r2SCAN+rVV10 run on PtSc3TeI2 (R3m) finished: formation energy per atom = -1.25 eV/atom
r2SCAN+rVV10 run on ScAlO3 (R3c) (remark: doubtful: it includes the strain energy of another functional's geometry) finished: formation energy per atom = -3.64 eV/atom
DFT (PBE) run on hexagonal Gd6PtAu2 (P-62m) finished: formation energy per atom = -0.64 eV/atom
DFT (r2SCAN) run on monoclinic LiNiO2 (C2/c) finished: formation energy per atom = -1.54 eV/atom; vs experiment: LiNiO2 (R-3m): formation enthalpy -593.2 kJ/mol, or -1.537 eV/atom (powder, 298 K, high-temperature oxide melt drop solution calorimetry)
DFT (r2SCAN) run on tetragonal CeTh2O4Se2 (I4mm) finished: formation energy per atom = -3.42 eV/atom
DFT (r2SCAN) run on rhombohedral CdNiO3 (R-3) finished: formation energy per atom = -1.04 eV/atom
DFT (PBE) run on rhombohedral Rb3Mo2Cl9 (R3m) finished: formation energy per atom = -1.40 eV/atom
DFT (r2SCAN) run on tetragonal U3Cu4P4N2 (I4/mmm) finished: formation energy per atom = -0.94 eV/atom
DFT (r2SCAN) run on Y2MoBe4S (R-3m) finished: formation energy per atom = -0.67 eV/atom
rev-vdW-DF2 run on TlF-I finished: formation energy per atom = -1.78 eV/atom; vs experiment: TlF (Pbcm): formation enthalpy -1.683 eV/atom (298 K)
DFT (r2SCAN) run on tetragonal NaPt4Ga2 (P42/mnm) finished: formation energy per atom = -0.58 eV/atom
revTPSS run on collapsed tetragonal CaFe2As2 (I4/mmm) (remark: doubtful: it includes the strain energy of another functional's geometry) finished: formation energy per atom = -0.52 eV/atom
PBE+D3(BJ) run on zincblende CuCl finished: formation energy per atom = -0.40 eV/atom; vs experiment: formation enthalpy -137.2 kJ/mol
optB86b-vdW run on rhombohedral LaInS2 (R-3m) finished: formation energy per atom = -1.50 eV/atom
DFT (r2SCAN) run on HoOF (F-43m) finished: formation energy per atom = -4.20 eV/atom; vs experiment: HoOF (R-3m): formation enthalpy -1220 kJ/mol (powder, 298 K, oxide melt drop solution calorimetry)
DFT (r2SCAN) run on L12 FePd3 (Pm-3m) finished: formation energy per atom = -0.16 eV/atom; vs experiment: formation enthalpy -63.99 kJ/mol (high-temperature direct synthesis calorimetry)